Calculated properties

lanthanum iron silicide (LaFe2Si) [R3m], (11-20) surface, 5.9 Å thick layer; DFT (PBEsol); mean distance to the nearest neighbour: 2.455 Å; distance between the film's outermost nuclei: 3.945 Å; shortest distance between two atoms: 2.248 Å
MgSr2Ge2O7 [P-42_1m]; DFT (r2SCAN); energy above hull: 0.0 meV/atom; cohesive energy: 5.36 eV/atom; density: 4.27 g/cm³
Mg2AuInSe4 [Cm]; SG4; energy of formation: -0.66 eV per atom
IrPtAg intermetallic [P4/nmm]; DFT (r2SCAN); interband ε2 (3 eV): 12; interband ε2 (5 eV): 5.0
KCuPuTeS2 [P21/m]; r²SCAN+rVV10; energy of formation: -1.33 eV per atom
CdMg2SeS2 [Cmc2_1], electron carriers; HSE06 + SOC; Seebeck coefficient at 600 K (doping 1e+18 per cm³): -399 μV/K; Seebeck coefficient at 600 K (doping 1e+19 per cm³): -209 μV/K; Seebeck coefficient at 600 K (doping 1e+20 per cm³): -68 μV/K
Al5As3Sb2 [Cm], Te substituting for As (site 1 of 2), 1 in 15; hybrid DFT (HSE06) (remark: doubtful); substitution energy: 1.34 eV
lanthanum bismuth oxide (La3BiO3) [C2/m], p-type transport; HSE06 + SOC; highest power factor over relaxation time (300 K): 16 ×10¹⁰ W/(m K² s); highest power factor over relaxation time (600 K): 41 ×10¹⁰ W/(m K² s); highest power factor over relaxation time (900 K): 59 ×10¹⁰ W/(m K² s)
Ca2VO4Br [Pbcm]; DFT (r2SCAN); electron density of states mass: 12 m_e; effective density of conduction states at 300 K: 1e+21 per cm³; distance to the next conduction band: 0.00 eV; hole mass: 1.5 m_e; hole density of states mass: 5.8 m_e; effective density of valence states at 300 K: 3.5e+20 per cm³
thorium aluminum hydride (Th8Al4H11) [P-42m]; DFT (r2SCAN); nearest neighbours (H–H): 1.91 Å; nearest neighbours (Th–H): 2.26 Å; nearest neighbours (Al–H): 3.08 Å
CsGeSbBr6 [P312]; DFT (PBEsol); energy of formation: -1.02 eV per atom
Br [I4/mmm]; rev-vdW-DF2; volume: 28.3 Å³ per atom [measured: Br (Cmce): volume = 32.57 Å³/atom (123 K, diffraction)]
La11Pd4Ge6 [C2/m]; DFT (r2SCAN); mean Bader charge (La): 1.29 e; mean Bader charge (Pd): -1.09 e; mean Bader charge (Ge): -1.64 e
CuH2C10O4F12 [P-1]; r²SCAN+rVV10; elastic constant (C45): -4.1 GPa; elastic constant (C46): 0.8 GPa; elastic constant (C56): -1.2 GPa
cuprostibite (dicopper antimonide), p-type transport; r²SCAN + SOC (remark: The undoped crystal's own electrons and holes change the coefficient by 10 μV/K or more up to 10²¹ per cm³ at 300 K, up to 10²¹ at 600 K and up to 10²¹ at 900 K, and the second set's often at heavier doping and lower temperature too. Those values hang on the overlap, and on giving electrons and holes the same relaxation time. r2SCAN can close a real gap); Seebeck coefficient at 300 K (doping 1e+18 per cm³): 2 μV/K; Seebeck coefficient at 300 K (doping 1e+19 per cm³): 2 μV/K; Seebeck coefficient at 300 K (doping 1e+20 per cm³): 2 μV/K; Seebeck coefficient at 300 K (doping 1e+21 per cm³): 2 μV/K
GaInSc2LuN5 [Imm2]; DFT (LDA) (remark: doubtful: it includes the strain energy of another functional's geometry); energy of mixing from Sc3InGaN5 and Lu3InGaN5 in the Imm2 structure: 15.44 meV/atom